Computed values

ordered Hf0.5Ti0.5Ta0.5Nb0.5 (P4mm, No. 99) | DFT-r2SCAN | unsigned quadrupole coupling constant (QCC) of Ti 2.50 MHz | max. NQR freq. (Ti) 0.536 MHz | electric field gradient (EFG) Vzz at tantalum nuclei 3.69 ×10²¹ V/m² | EFG asymmetry parameter η at the Ta site 0.00 | unsigned quadrupole coupling constant (QCC) of Ta 283 MHz | max. NQR freq. (Ta) 60.6 MHz
yttrium cobalt fluoride (Y2CoF8) (C2/m, No. 12) | r2SCAN+U | convex hull distance ΔE_hull 52 meV atom⁻¹ | ρ 4.45 g/cc
Mg2PdCu2 (R-3m) | DFT-r2SCAN | Bader partial charge averaged over Mg sites 1.56 e | Bader partial charge averaged over Pd sites -1.70 e | Bader partial charge averaged over Cu sites -0.71 e
Ni0.25Mg0.75Ta2O6 (P42/mnm), random alloy | r2SCAN+U | ΔE_mix 0.0 meV atom⁻¹ | regular solution parameter Ω -0.001 eV per shared site | ρ 7.96 g/cc | relative volume deviation from Vegard's law 0.0 %
LaTaON2 (lanthanum tantalum oxynitride) (Pmc21, No. 26) | DFT-r2SCAN | volume per atom 13.3 Å³/atom
ordered LaYTe0.5Se1.5At2 (Cm, No. 8) | r2SCAN+D3(BJ)-ATM | formation enthalpy -1.90 eV atom⁻¹
lanthanum nickel iridium oxide (La2NiIrO6) (P-1, No. 2) | r2SCAN+U | electric field gradient (EFG) Vzz at lanthanum nuclei 11.6 ×10²¹ V/m² | EFG asymmetry parameter η at the La site 0.74 | unsigned quadrupole coupling constant (QCC) of La 57.7 MHz | max. NQR freq. (La) 11.6 MHz | electric field gradient (EFG) Vzz at nickel nuclei -1.60 ×10²¹ V/m² | EFG asymmetry parameter η at the Ni site 0.24
intermetallic NbAgCu4 (F-43m, No. 216), fixed NbRuCu4 cell | DFT-PBEsol | minimum optical phonon frequency ω_min at the Γ point (imaginary modes negative) 111.4 cm⁻¹
BaZnBiBr (R-3m) | r2SCAN+SOC (remark: doubtful: so small a gap may close between the k-points) | calculated Eg 0.02 eV
rhombohedral LaCuO2(01-12)/hexagonal AlN(10-10) stack | r2SCAN+rVV10 with HSE06 band edges | valence band offset (film relative to the substrate) 0.27 eV | conduction band offset (film relative to the substrate) -1.56 eV
SC16 gallium arsenide | DFT-r2SCAN | volume per atom 21.1 Å³/atom; vs expt.: GaAs (F-43m): volume = 22.59 Å³/atom (diffraction)
intermetallic Co2Pd2Pt (Immm, No. 71) | r2SCAN + spin-orbit coupling | magnetization due to electron spin 0.88 T
glassy Te0.55Ge0.45 | r2SCAN+rVV10 (remark: a learned potential made the glass) | mass density 5.544 g/cc | E-modulus 27.635 GPa | CN_avg 2.920 | mean bond length ⟨d⟩ 2.727 Å | energy of formation from the elements 0.061 eV atom⁻¹
glassy Nb0.51Ta0.17Ti0.12Te0.2O2.34 | r2SCAN+rVV10 (remark: a learned potential made the glass) | harmonic heat capacity at 100 K 0.178 kJ/(kg K) | harmonic heat capacity at 150 K 0.266 kJ/(kg K) | harmonic heat capacity at 200 K 0.333 kJ/(kg K) | harmonic heat capacity at 250 K 0.384 kJ/(kg K) | harmonic heat capacity at 300 K 0.422 kJ/(kg K) | harmonic heat capacity at 400 K 0.471 kJ/(kg K)
AuCu3-type YIn3 | DFT-r2SCAN | superconducting gap Δ 0.15 meV | London magnetic penetration depth 37 nm | ξ 830 nm | phonon-enhanced Sommerfeld coefficient 7.4 mJ/(K² mol of formula units) | density of states at the Fermi level for both spins 0.52 per eV per atom | unscreened plasma energy ħω_pl 6.6 eV
intermetallic Y2FeRu3 (R-3m, No. 166) | DFT-r2SCAN | spectral width of the indefinite-permittivity range 0.00 eV | average interband ε₂ between 800 and 2500 nm 59
LiMo2O3(PO4)2 (P21/m, No. 11) | r2SCAN+U | volume per atom 12.6 Å³/atom
glassy Al-N (50 at.% N, balance Al), As substitutional on Al (As_Al), average over sites | DFT-HSE06 (remark: this method failed its lab check in oxides; a learned potential made the glass) | (2+/+) defect level above the top of the valence band 1.68 eV | (2+/+) defect level below the bottom of the conduction band 1.84 eV | (+/0) defect level above the top of the valence band 1.28 eV | donor ionization energy (+/0) 2.24 eV | acceptor ionization energy (0/-) 3.37 eV | (0/-) defect level below the bottom of the conduction band 0.14 eV
intermetallic RuAgZn (P4/nmm, No. 129) | DFT-r2SCAN | DOS at the Fermi level 0.45 per eV per atom
intermetallic Y2NiPt3Al4 (P-4m2, No. 115) | DFT-r2SCAN | Y 4d electron count per atom (filled states) 1.9 | occupied Y 4d band centre relative to EF -2.63 eV | Ni 3d electron count per atom (filled states) 8.9 | occupied Ni 3d band centre relative to EF -2.05 eV | Pt 5d electron count per atom (filled states) 9.0 | occupied Pt 5d band centre relative to EF -4.09 eV
Pnma PtSi(011) on Cm ScAl3N4(010) [wurtzite (11-20)] | r2SCAN+rVV10 | shortest interatomic distance across the interface 1.73 Å | interface dipole Δ 1.68 eV
magnesium cadmium scandium nitride (MgCdScN) (R3m, No. 160) | GAM | volume per atom 18.3 Å³/atom
LaSb2O4I (P4/mmm, No. 123) | DFT (LDA) | calculated Eg 0.53 eV
strontium lanthanum indium oxide (SrLaInO4) (Pca21, No. 29), Y substitutional on Sr (Y_Sr) | r2SCAN with HSE06 band edges | (+/-) defect level above the top of the valence band 4.10 eV | (+/-) defect level below the bottom of the conduction band 0.21 eV
Sc4BiSb2As (P2/m, No. 10) | DFT-HSE06 | calculated band gap including spin-orbit coupling 0.00 eV
Cr2S3 (P-31c) | DFT-r2SCAN | phonon free energy Fph(50 K) 47 meV atom⁻¹ | phonon free energy Fph(100 K) 46 meV atom⁻¹ | phonon free energy Fph(200 K) 36 meV atom⁻¹ | phonon free energy Fph(298 K) 16 meV atom⁻¹ | phonon free energy Fph(600 K) -85 meV atom⁻¹ | phonon free energy Fph(1000 K) -276 meV atom⁻¹
Ti3Pt3Ge2Si (I-4m2, No. 119) | DFT-PBEsol | Debye temperature from elastic constants 340.4 K
sodium cerium bismuth selenide (Na2CeBiSe4) (P2/m, No. 10) | r2SCAN+rVV10 | mean Bader atomic volume of sodium 9.7 Å^3 | mean Bader atomic volume of cerium 21.1 Å^3 | mean Bader atomic volume of bismuth 23.6 Å^3 | mean Bader atomic volume of selenium 37.8 Å^3
Hf2TiFe2Pd2As4 (Pm, No. 6) | DFT-r2SCAN | 5d-projected local density of states at the Fermi level per eV per hafnium atom 0.24 | 3d-projected local density of states at the Fermi level per eV per titanium atom 0.43 | 3d-projected local density of states at the Fermi level per eV per iron atom 0.24 | 4d-projected local density of states at the Fermi level per eV per palladium atom 0.080 | 4s-projected local density of states at the Fermi level per eV per arsenic atom 0.004 | 4p-projected local density of states at the Fermi level per eV per arsenic atom 0.058
lanthanum zinc aluminum germanide (LaZn2AlGe) (P4/nmm, No. 129) | DFT-r2SCAN | perceptual lightness L* 79 | CIE 1976 a* coordinate 0.00 | b* 0.00 | metric chroma C*ab 0.00
Cs2AmTe3O12 (R-3m, No. 166) | DFT-r2SCAN | formation enthalpy -1.65 eV atom⁻¹
Mg2GaPN4 (Pmn21, No. 31) | DFT-r2SCAN | convex hull distance ΔE_hull 34 meV atom⁻¹ | E_coh 4.57 eV atom⁻¹ | ρ 3.88 g/cc